Formula; Symmetry; Case; Functional; Remark; Result; experimental value
K5IrO6; C2/m; -; r2SCAN shifted to the HSE06 gap; -; "static index of refraction (electronic only) 2.45; optical dielectric constant 6.03; n at 589 nm 2.08; long-wavelength birefringence 0.507; refractive-index anisotropy at 589 nm 0.869; direct-transition absorption onset at α = 1 × 10⁴ cm⁻¹ 1.39 eV"; -
VCoRhIr; Pmmm; -; r²SCAN; metallic, and in good metals electrons carry most of the heat; "bulk-to-shear modulus ratio 1.74; longitudinal wave speed cL 5.93 km s⁻¹; S-wave velocity VS 3.39 km s⁻¹; average speed of sound 3.76 km s⁻¹; characteristic Debye temperature Θ 478 K; minimum lattice thermal conductivity 1.3 W/(m K)"; -
In2S3; R-3c; +1.5% uniaxial strain along [0001]; LMBJ; -; theoretical band gap 1.7 eV; unstrained In2S3 (I41/amd): band gap = 2.12 eV (powder, optical characterisation)
BeZnSiGeAs4; C2; C2 ordered phase; SevenNet-0+D3(BJ) (machine-learned potential); -; compression modulus 64 GPa; -
Na2FeO3; P-1; -; HSE; -; theoretical band gap 2.4 eV; -
C3H4Cl2CuN2S; P2_1/c; -; r2SCAN+rVV10; -; "bulk-to-shear modulus ratio 2.20; longitudinal wave speed cL 3.71 km s⁻¹; S-wave velocity VS 1.97 km s⁻¹; average speed of sound 2.20 km s⁻¹; characteristic Debye temperature Θ 283 K; minimum lattice thermal conductivity 0.79 W/(m K)"; -
AgAuCl4; C2/c; -; r2SCAN+rVV10; -; "C44 10.8 GPa; C55 9.4 GPa; C66 5.0 GPa; C15 -5.3 GPa; C25 1.3 GPa; C35 -4.6 GPa"; -
Sb3AsTe6; P2_1/m; -; r2SCAN+rVV10 shifted to the HSE06 gap; -; "static index of refraction (electronic only) 5.11; optical dielectric constant 26.2; n at 589 nm 4.94; long-wavelength birefringence 1.047; refractive-index anisotropy at 589 nm 1.033; direct-transition absorption onset at α = 1 × 10⁴ cm⁻¹ 0.55 eV"; -
Ti2HgI2Br2; C2/m; -; PET-OMAD-S (machine-learned potential); -; lowest optical phonon frequency at Γ (imaginary shown as negative) 11.17 1/cm; -
P6/mmm YSi2(10-11) on Pm-3m SrMg(100), fit 3; -; -; r2SCAN+rVV10; -; "interfacial work of separation 1.43 J/m2; closest atomic contact across the interface 2.55 Å; contact potential difference Φ(YSi2) − Φ(SrMg) 0.733 eV"; -
BeCd2SeTe2; Imm2; -; HSEsol; -; theoretical min. direct gap 1.601 eV; -
SbBO3; P2_1/c; for T = 300 K; r2SCAN+rVV10; -; "a-axis phonon thermal conductivity κph 2.4 W/(m K); b-axis lattice thermal conductivity 1.7 W/(m K); phonon thermal conductivity parallel to c 2.0 W/(m K)"; -
CaPt4Zn8; I4/mmm; -; r²SCAN; -; "N(EF) including spin-orbit coupling 0.34 per eV per atom; SOC-corrected cohesive energy 3.18 eV atom⁻¹"; -
PbTeO3; P41; Te vacancy, in the growth that favours it most; r2SCAN with HSE06 band edges; further charges may be stable; "formation energy (charge +1, Fermi level at VBM) 2.85 eV; formation energy (charge 0, Fermi level at VBM) 4.42 eV; formation energy (charge -1, Fermi level at VBM) 6.31 eV; formation energy (charge -2, Fermi level at VBM) 7.71 eV; formation energy (charge -4, Fermi level at VBM) 11.87 eV"; -
NiCo5S8 (100) surface; F-43m; half a layer of Ni termination above 2 S; r²SCAN; -; direction-averaged surface stress (tensile positive) -0.3 N/m; -
GeSb2Te4; -; sheet, uniaxial ε = +1% along the shortest lattice translation; HSE06@PBE; -; theoretical min. direct gap 0.753 eV; -